Simulation summary

[PBEsol] alpha-titanium, biaxial ε_∥ = -1.2%, (0001) plane: a = 2.867 Å, unit-cell edge length c = 4.634 Å, mass per unit volume = 4.819 g/cm³, mean nearest-neighbor separation = 2.848 Å, min. Ti–1NN distance = 2.848 Å, distance from Ti to its farthest first-shell neighbor = 2.867 Å; vs expt.: unstrained Ti (α, hcp, P63/mmc): a = 2.95, c = 4.72 Å (phase stable below 880 C); unstrained Ti (α, hexagonal close-packed, P63/mmc): density = 4.51 g/cm³ (298 K)
[PBEsol] SnSi4C5 (space group Imm2, #44), biaxial ε_∥ = +1%, (001) plane: min. optical phonon freq. at Γ (imag. as negative) = 153.5 1/cm
[GFN1-xTB (tight binding)] GaAlP2 (space group P3m1, #156), at p = 8 GPa: average volume per atom = 20.0 Å^3/atom
[PBEsol] rock-salt calcium selenide (space group Fm-3m, #225), uniaxial [001] strain of +3%: K_0 = 48 GPa; vs expt.: unstrained CaSe (Fm-3m): bulk modulus = 51 GPa (equation of state)
[r2SCAN+D4] RhTeCl (space group Pmmn, #59): mass per unit volume = 6.29 g/cm³, energy relative to the most stable decomposition products = 57 meV atom⁻¹, density of states at the Fermi level = 0.20 per eV per atom
[r2SCAN] sodium antimonite (NaSbO2) (space group C2/c, #15): mass per unit volume = 4.75 g/cm³, energy relative to the most stable decomposition products = 13 meV atom⁻¹, atomization energy per atom = 3.94 eV atom⁻¹
[r2SCAN] beta-LiRhO2: ΔH_f = -1.42 eV atom⁻¹
[PBE] strontium digermanide (SrGe2) (space group P6/mmm, #191): average volume per atom = 26.3 Å^3/atom; vs expt.: SrGe2 (P-3m1): volume = 25.11 Å³/atom (diffraction)
[r2SCAN] Li2MgZnSb2 (space group I-42d, #122): largest principal effective mass of holes = 0.37 m0, valence-band DOS effective mass = 1.33 m0, VB1–VB2 splitting at the VBM = 0.00 eV, closest approach in energy of the top valence band to the next lower band around the VBM = 0.00 eV
[LDA] Si4C3Ge (space group Amm2, #38), point defect Ge_{i}[0], 48-atom supercell, referenced to the pure elements (remark: doubtful: it includes the strain energy of another functional's geometry): formation energy E_f = 4.25 eV
[r2SCAN] silver dichloride (AgCl2) (space group Pnnm, #58): magnetization M = 0.33 μ_B/atom
[r2SCAN] CsKNi2F6 (space group P4/mmm, #123): mass per unit volume = 4.92 g/cm³, energy relative to the most stable decomposition products = 30 meV atom⁻¹, atomization energy per atom = 4.20 eV atom⁻¹
[rSCAN] In3BP4 (space group P-43m, #215): mixing energy relative to InP and BP in the F-43m structure = 228.0 meV atom⁻¹
[vdW-DF-cx] ThBi4Te (space group P4/nmm, #129): mass per unit volume = 10.18 g/cm³, density of states at the Fermi level = 0.51 per eV per atom
[PBEsol] orthorhombic palladium monosilicide(100), 11.2 Å thick film: electronic DOS in a window of about ±0.2 eV centered on the Fermi energy = 0.413 states/eV per atom
[LDA] MoVS4 (space group Pmma, #51), free-standing 2D crystal, 1L: energy of cleavage = 0.42 J/m²